Computed values

NaHgPO4 (Cmcm, No. 63) by r²SCAN (remark: without LO-TO splitting) => maximum zone-center phonon frequency (no LO-TO splitting) 1067 cm-1
CuAuF5 (P-1, No. 2), 300 K by r²SCAN => a-axis lattice thermal conductivity of a single 100 nm grain 2.0 W/mK, b-axis κph within one 100 nm crystallite 1.7 W/mK, phonon thermal conductivity in the c direction inside one 100 nm grain 1.9 W/mK
Zn2Si2As3P (C2, No. 5), (210) face by r²SCAN => surface energy 0.86 J/m²
Gd3Mg3InGa2 (P-62m, No. 189) by r²SCAN => electric field gradient (EFG) Vzz at gallium nuclei -4.01 ×10²¹ V/m², gallium electric field gradient (EFG) asymmetry parameter 0.07, magnitude of e²qQ/h at the Ga site 16.6 MHz, highest Ga NQR frequency 8.30 MHz
K(NH3)2Cl (C2/c) by r2SCAN+rVV10 => electron occupation of the 3p subshell per chlorine atom 5.7, occupied Cl 3p band center relative to the valence band maximum -0.48 eV
BiO2 (dibismuth tetroxide) (C2/c, No. 15) by LDA => calculated smallest valence-to-conduction band gap at the same k-point 1.374 eV [expt.: optical gap = 2.0 eV (at an unstated temperature)]
RbYAuTe3 (Cmcm) by r2SCAN+rVV10 => optical reflectivity R at 450 nm 28 %, optical reflectivity R at 550 nm 20 %, optical reflectivity R at 633 nm 16 %, optical reflectivity R at 650 nm 15 %
In0.3125Ga0.6875As0.1875Sb0.8125/Al0.125Ga0.875As0.125Sb0.875 on GaSb(001) by HSE06 with spin–orbit coupling => ΔEc (second layer relative to the first layer) 0.258 eV, ΔEv (first layer relative to the second layer) 0.053 eV, calculated band gap Eg of the first layer 0.292 eV, calculated band gap Eg of the second layer 0.604 eV